DFT results

Calculations on RbSi (space group P3m1) with rev-vdW-DF2 yield a cell volume per atom of 36.1 Å^3/atom. In the lab, RbSi (P-43n) shows a volume of 34.66 Å³/atom (293 K, diffraction).
With r²SCAN+U, we obtain for rhombohedral MoBe2KF8 (space group R-3) a K 3p electron count per atom (filled states) of 6.0, an occupied K 3p band centre relative to the VBM of -10.92 eV, a Mo 4d electron count per atom (filled states) of 3.8, an occupied Mo 4d band centre relative to the VBM of -2.28 eV, a F 2p electron count per atom (filled states) of 5.6 and an occupied F 2p band centre relative to the VBM of -4.03 eV.
With r²SCAN with HSE06 band edges, we obtain for crystalline Sc on amorphous HfO2 (remark: a learned potential made the glass; doubtful) a hole Schottky barrier of 4.547 eV.
With DFT-r2SCAN, we obtain for NiZnGa4 (space group I4/mcm) an electric field gradient (EFG) Vzz at nickel nuclei of -0.82 ×10²¹ V/m², an asymmetry parameter of the electric field gradient at Ni of 0.00, a magnitude of e²qQ/h at the Ni site of 3.20 MHz, a maximum nickel nuclear quadrupole resonance (NQR) frequency of 1.60 MHz, an electric field gradient (EFG) Vzz at zinc nuclei of -6.49 ×10²¹ V/m² and an asymmetry parameter of the electric field gradient at Zn of 0.00.
With a learned potential, on a structure that the potential relaxed and DFT didn't, we obtain for monoclinic In7Pd10 (space group Cm) a mean atomic volume of the structure optimised with a machine-learned potential and not with DFT of 16.94 Å^3/atom, a MLIP formation energy (MLIP-relaxed structure, no DFT relaxation) of -0.599 eV/atom and a ML-potential decomposition energy (negative if stable, structure relaxed by the potential and not by DFT) of 37 meV/atom.
Calculations on orthorhombic Pt4CoFe5 (space group Cmmm) with SevenNet-l3i5 (machine-learned potential) yield a cell volume per atom of 13.4 Å^3/atom.
Calculations on triclinic NaSCN·2H2O (space group P-1) with r²SCAN+rVV10 yield an elastic constant C11 of 29.3 GPa, an elastic constant C12 of 12.3 GPa, an elastic constant C13 of 12.0 GPa, an elastic constant C22 of 28.9 GPa, an elastic constant C23 of 14.3 GPa and an elastic constant C33 of 34.4 GPa.
Calculations on a-Zn23.2Ga16.7Hf3.9O56.1 with r²SCAN+rVV10 (remark: a learned potential made the glass; this method failed its lab check; its conductivities tend to be low) yield a thermal conductivity (Allen-Feldman, 600 K) of 0.885 W/m-K.
Calculations on hexagonal W2Se3S (space group P-6m2) with r²SCAN with spin–orbit coupling (remark: The undoped crystal's own electrons and holes change the coefficient by 10 μV/K or more up to 10¹⁸ per cm³ at 600 K and up to 10¹⁹ at 900 K, and the second set's often at heavier doping and lower temperature too. Those values, of which some even have their sign reversed, hang on the gap, and on giving electrons and holes the same relaxation time. r2SCAN usually makes a gap too narrow. HSE06 gives these bands a gap of 0.77 eV) yield an intrinsic Seebeck coefficient along the a axis at 300 K of -282 μV/K, an intrinsic Seebeck coefficient along the a axis at 600 K of -132 μV/K and an intrinsic Seebeck coefficient along the a axis at 900 K of -88 μV/K.
With r²SCAN with HSE06 band edges, we obtain for the H_i defect in defect chalcopyrite zinc gallium selenide (space group I-4) (in the growth that favours it most) an energy of formation for net charge +1 with the electron chemical potential at the VBM of 0.23 eV and an energy of formation for net charge -1 with the electron chemical potential at the VBM of 3.94 eV.
Calculations on monoclinic IrAgS2 (space group P2/c) with DFT-r2SCAN yield an average electron effective mass of 0.35 m₀.
With r²SCAN+U, we obtain for FePtO2 (space group R-3m) a net magnetic moment μ of 0.00 μB per atom.
Calculations on cubic AlCuScLi (space group F-43m) with rev-vdW-DF2 yield a B0 of 80 GPa.
With DFT-r2SCAN, we obtain for tetragonal Ir4MgB4 (space group P4_2/n) a ρ × λ (worst axis) of 36.6 ×10⁻¹⁶ Ω m².
With r²SCAN+D3(BJ)+SOC, we obtain for trigonal Sn2HfS5Se (space group P3m1) a cell volume per atom of 23.3 Å^3/atom.
With DFT-r2SCAN, we obtain for the 155Gd Mössbauer spectrum of trigonal CrGdSeO6 (space group P-31c) a Gd isomer shift relative to the SmPd3 source of 0.55 mm/s, a quadrupole coupling eQV_zz at the Gd site of -5.36 mm/s, an electric field gradient (EFG) Vzz at gadolinium nuclei of -12.2 ×10²¹ V/m² and an asymmetry parameter of the electric field gradient at Gd of 0.00.
Calculations on tetragonal OsCoCsP2 (space group I-4m2) with DFT-r2SCAN yield an electric field gradient (EFG) Vzz at cesium nuclei of -10.8 ×10²¹ V/m², an asymmetry parameter of the electric field gradient at Cs of 0.00, a magnitude of e²qQ/h at the Cs site of 0.892 MHz, a maximum cesium nuclear quadrupole resonance (NQR) frequency of 0.191 MHz, an electric field gradient (EFG) Vzz at cobalt nuclei of -1.08 ×10²¹ V/m² and an asymmetry parameter of the electric field gradient at Co of 0.00.
With DFT-r2SCAN, we obtain for orthorhombic Ti2HfGe (space group Cmcm) a shear modulus G of 74 GPa and a tensile modulus of 186 GPa.
Calculations on a (311)-oriented surface of cubic BiCa2O4 (space group Fd-3m) (top layer O (out of 4 O), then a half-occupied layer of Ca, 3 O (out of 4 O) and Bi) with DFT-r2SCAN yield an energy of occupied surface states above the valence band maximum of 0.15 eV and a mean tensile surface stress (τ11 + τ22)/2 of 0.2 N/m.
With DFT-r2SCAN, we obtain for Cu3AuSn (space group P213) a volumetric mass density of 10.74 g/cm3, a signed distance to the hull of all other phases (positive above) of 176 meV/atom, a cohesive energy (E_coh) of 3.55 eV/atom and a DOS at EF of 0.39 per eV per atom.
With DFT-r2SCAN, we obtain for the Ca_Zn + Zn_Ca antisite pair in ZnCaSi2O6 clinopyroxene (charge: 0) a formation energy of a close antisite pair of 1.00 eV.
Calculations on monoclinic MnCsTe2 (space group C2/m) with r²SCAN+rVV10 yield a formation enthalpy of -0.86 eV/atom.
Calculations on LiO (space group P42/mnm) with DD-RSH-CAM yield a computed direct gap Eg,dir of 9.159 eV. In experiments on LiO (P63/mmc), the optical gap is 3.0 eV (powder, 295 K, UV/Vis diffuse reflectance).
Calculations on trigonal Bi2CaBa3O9 (space group P-3m1) with DFT-HSE06 yield a high-frequency dielectric constant of 4.51, an index of refraction of 2.12, a birefringence Δn of 0.020, a R (below Eg) of 0.129 and an electronic polarizability of 30.6 Å³ per formula unit.
Calculations on orthorhombic ZnMg3O4 (space group Pmmm) (-3% uniaxial strain along [010], other dimensions held) with DFT-HSE06 yield a computed direct gap Eg,dir of 5.732 eV.
With SOGGA, we obtain for V6MnCo (space group Cmmm) (P4/mmm order) a computed E_gap of 0.00 eV.
With r²SCAN+U, we obtain for triclinic Co4Sr3BaO12 (space group P1) an elastic constant C11 of 244 GPa, an elastic constant C12 of 21.6 GPa, an elastic constant C13 of 40.7 GPa, an elastic constant C22 of 157 GPa, an elastic constant C23 of 58.6 GPa and an elastic constant C33 of 157 GPa.
With PET-OMat-S (machine-learned potential), we obtain for orthorhombic Al8RuCo3Ta2Ti2 (space group Fmm2) a cell volume per atom of 15.0 Å^3/atom.
Calculations on the Zn_Te defect in monoclinic ZnMg2Te3 (space group Cc) (site 4a at 0.38 0.08 0.14) with r²SCAN+rVV10 with HSE06 band edges yield a zero-phonon line (ZPL) for electron capture at q = +1 of 1.69 eV, a reorganisation energy λ for electron capture by a centre of charge +1 of 0.72 eV, a mean phonon energy of the q → q − 1 electron-capture transition with q = +1 of 14 meV, a S (Huang–Rhys, lower bound) for e⁻ capture at q = +1 of 50.9, a configuration-coordinate crossing-point barrier for electron capture by the +1 charge state of 0.33 eV and an emission peak energy for radiative electron capture in charge state +1 of 0.97 eV.
With DFT-r2SCAN, we obtain for hexagonal RhZrGe (space group P-62m) an electric field gradient (EFG) Vzz at zirconium nuclei of 1.02 ×10²¹ V/m², an asymmetry parameter of the electric field gradient at Zr of 0.46, a magnitude of e²qQ/h at the Zr site of 4.33 MHz, a maximum zirconium nuclear quadrupole resonance (NQR) frequency of 1.25 MHz, an electric field gradient (EFG) Vzz at rhodium nuclei of -2.66 ×10²¹ V/m² and an asymmetry parameter of the electric field gradient at Rh of 0.69.
Calculations on the (010) surface of SbN (space group Pca21) with DFT-r2SCAN yield a surface ionisation energy of 4.54 eV.
Calculations on orthorhombic Al3Co3TiTa (space group Pmm2) with PBEsol+DMFT yield a maximum PM-phase persistent d-shell moment of 0.296 μB, a highest instantaneous on-site magnetic moment of the d electrons of 1.643 μB and a QP mass enhancement of 1.377.